Calculations on Au6 Ca1 La2 (No. 191) with DFT (PBEsol) yield an energy of formation of -0.7 eV/atom.

With DFT (r2SCAN), we obtain for B8 Cu1 O16 Tb2 (No. 14) an energy of formation of -2.7 eV/atom.

Calculations on O9 P3 Pm1 (No. 9) with DFT (r2SCAN) yield an energy of formation of -2.7 eV/atom.

With DFT (r2SCAN), we obtain for Ni2 O12 Th7 (No. 65) an energy of formation of -3.6 eV/atom.

Calculations on W5Mn (Cmmm) with DFT (r2SCAN) yield an energy of formation of 0.1 eV/atom.

Calculations on Ag2 Ga4 Mg3 (No. 12) with DFT (r2SCAN) yield an energy of formation of -0.1 eV/atom.

With r²SCAN+rVV10, we obtain for In2 Nb1 S2 (No. 187) an energy of formation of -0.9 eV/atom.

With DFT (PBEsol), we obtain for Cr3 Si8 W1 (No. 21) an energy of formation of -0.4 eV/atom.

With DFT (r2SCAN), we obtain for TaRu7 (P-6m2) an energy of formation of -0.1 eV/atom.

With r²SCAN+D3(BJ)-ATM+SOC, we obtain for Ru2 W1 Zn1 (No. 123) an energy of formation of -0.1 eV/atom.

With r²SCAN+rVV10, we obtain for Bi2 Sb1 Sr1 (No. 123) an energy of formation of -0.5 eV/atom.

With DFT (PBEsol), we obtain for Al1 Mn4 Ru3 (No. 71) an energy of formation of 0.1 eV/atom.

With hybrid DFT (HSE06), we obtain for Ag1 Al2 Li1 Se3 Te1 (No. 8) an energy of formation of -0.9 eV/atom.

Calculations on Al1 Pt2 (No. 194) with RPA@r²SCAN yield an energy of formation of -0.8 eV/atom. As measured, Al1 Pt2 (Pmma) has a formation enthalpy of -264 kJ/mol (quoted from the de Boer 1988 and Pretorius 1991 compilations).

Calculations on B10 Ni19 Y3 (No. 12) with DFT (r2SCAN) yield an energy of formation of -0.4 eV/atom.

Calculations on RbNaSr2Br6 (R3) with r²SCAN+rVV10 yield an energy of formation of -2.2 eV/atom.

Calculations on Ag1 Al2 Au2 Y1 (No. 164) with DFT (r2SCAN) yield an energy of formation of -0.6 eV/atom.

Calculations on Ni6 Sb1 Si1 (No. 123) with r²SCAN+rVV10 yield an energy of formation of -0.3 eV/atom.

Calculations on In1 Se2 Y1 (No. 160) with DFT (PBEsol) yield an energy of formation of -1.3 eV/atom.

Calculations on Al1 As1 P1 Sb1 (No. 109) with PET-MAD-S 1.6 (machine-learned potential) yield an energy of formation of 0.0 eV/atom.

Calculations on Pt2Mo-type VNi2 (No. 71) with DFT (r2SCAN) yield an energy of formation of -0.2 eV/atom.

With optB88-vdW, we obtain for Ag2 Cu1 In1 La4 (No. 166) (remark: doubtful: it includes the strain energy of another functional's geometry) an energy of formation of -0.3 eV/atom.

Calculations on Ag4Al5 (C2/m) with DFT (r2SCAN) yield an energy of formation of 0.0 eV/atom.

Calculations on Ba3 Pd2 Sr1 (No. 12) with r²SCAN+rVV10 yield an energy of formation of -0.4 eV/atom.

Calculations on Cs2 I2 O1 Rb2 (No. 139) with r²SCAN+rVV10 yield an energy of formation of -1.5 eV/atom.

Calculations on Ag1 K4 S8 U3 (No. 166) with r²SCAN+rVV10 yield an energy of formation of -1.6 eV/atom.

With mBEEF, we obtain for Co2 Ni1 Pd3 Ti6 (No. 65) (remark: doubtful: it includes the strain energy of another functional's geometry) an energy of formation of -0.5 eV/atom.

With DFT (r2SCAN), we obtain for Ga1 Rh4 Sb1 (No. 63) an energy of formation of -0.4 eV/atom.

With DFT (r2SCAN), we obtain for Au3 Li3 Sn2 (No. 115) an energy of formation of -0.4 eV/atom.

With hybrid DFT (HSE06), we obtain for Sn2 Ti5 Zr1 (No. 139) an energy of formation of -0.3 eV/atom.

Calculations on Cu1 Mn2 O5 (No. 15) with r²SCAN+U+rVV10 yield an energy of formation of -1.5 eV/atom.

Calculations on Co2 Cu1 Nb1 (No. 225) with DFT (PBEsol) yield an energy of formation of -0.1 eV/atom.